First-principles data

formula  symmetry  system  method  remark  result  lab value
double perovskite Cs2AgSbBr6  Fm-3m  -  PBE+D3  -  hole conductivity effective mass (directional harmonic mean) 0.367 mₑ; Hill-averaged shear modulus GH 11.52 GPa; polycrystalline Young's modulus (Hill) 30.18 GPa; single-crystal elastic constant C11 44.33 GPa; single-crystal elastic constant C12 17.54 GPa  -
Co1 Ga2 Ru1  Fm3̄m, No. 225  -  r²SCAN  -  cohesive energy (E_coh) 4.44 eV per atom  -
Cs2NaGaF6  R-3m  -  r2SCAN+rVV10  without LO-TO splitting  maximum zone-center phonon frequency (no LO-TO splitting) 532 cm⁻¹  -
Li1 Pt1  P6̄m2, No. 187  -  GGA-PBEsol  -  B0 130 GPa  -
Cu2 Ga3 Mn3 Ni8  P4/mmm, No. 123  -  r²SCAN  -  magnetic moment per atom 0.89 μB/atom  -
Br4 Li7 N1  Imm2, No. 44  -  r²SCAN  -  ρ 2.81 g/cc; decomposition energy (negative if stable) 24 meV per atom; cohesive energy (E_coh) 3.07 eV per atom  -
Al1 O3 Sc1  R3c, No. 161  -  r²SCAN  -  theoretical E_gap 5.26 eV  -
As2 Sr1 Th1  R3̄m, No. 166  -  r2SCAN, of the electrons alone, at long wavelengths  -  real part of the refractive index 3.324; birefringence 0.365  -
Bi2 Ir1  Pnnm, No. 58  -  GGA-PBEsol  -  atomic volume 24.9 Å³ per atom  -
Ge2 O8 Ti1 Zr1  Immm, No. 71  -  MACE-MPA-0 (machine-learned potential)  -  mixing energy relative to TiGeO₄ and ZrGeO₄ in the Cmmm structure 7.585 meV per atom  -
O6 Sr2 Te1 Zn1  P2₁/c, No. 14  -  r²SCAN  -  atomic volume 12.6 Å³ per atom  -
B2 N1 P1  I4̄2d, No. 122  under biaxial strain of +1% in the (110) plane  HSE06@PBE  -  theoretical direct gap Eg,dir 3.313 eV  -
Cd1 Cl6 In2  P312, No. 149  -  r2SCAN+rVV10  -  magnetic moment per atom 0.00 μB/atom  -
Ni4 Tl1 Y1  F4̄3m, No. 216  -  r²SCAN  -  ρ 10.12 g/cc; decomposition energy (negative if stable) 36 meV per atom; cohesive energy (E_coh) 4.37 eV per atom; density of states at the Fermi level 0.67 per eV per atom  -
half-Heusler ZrPdBi  -  -  r²SCAN  -  magnetic moment per atom 0.00 μB/atom  -
alpha-Mg₃Sb₂  -  -  rSCAN  -  atomic volume 26.2 Å³ per atom  volume 26.18 Å³/atom (diffraction)
Au1 K1 S1  Pmma, No. 51  -  HSE  -  theoretical minimum direct band gap 2.06 eV  -
Au1 Ba1 Pb3  Cmmm, No. 65  -  r²SCAN  -  formation energy -0.42 eV per atom  -
Cr8Al3B6  Cmmm  -  r²SCAN  -  ρ 5.48 g/cc; decomposition energy (negative if stable) 12 meV per atom; cohesive energy (E_coh) 4.82 eV per atom; density of states at the Fermi level 0.37 per eV per atom  -
In12 Pd1 Y4  Im3̄m, No. 229  -  r²SCAN  -  atomic volume 24.1 Å³ per atom  -
CoNi8In7  Cm  double counting: fixed, kelvin: 600  PBEsol+DMFT at 600 K with a fixed double counting  -  smaller of the magnetic-ion shares of the valence and conduction band edge states in DMFT, taken as 0 when no gap exists or a wide band sets it 0.0 %  -
Ni1 O1  R3̄m, No. 166  -  GGA-PBE  doubtful  hole conductivity effective mass (directional harmonic mean) 0.978 mₑ  Ni1 O1 (rocksalt, Fm-3m): hole mass 6 m_e
B2 ScAg  Pm-3m  -  r²SCAN  -  atomic volume 20.0 Å³ per atom  volume 19.86 Å³/atom (diffraction)
K2NiF4-type Sr₂TiO₄  -  [001] axis strained uniaxially by -1%  PBE0  -  theoretical direct gap Eg,dir 4.405 eV  -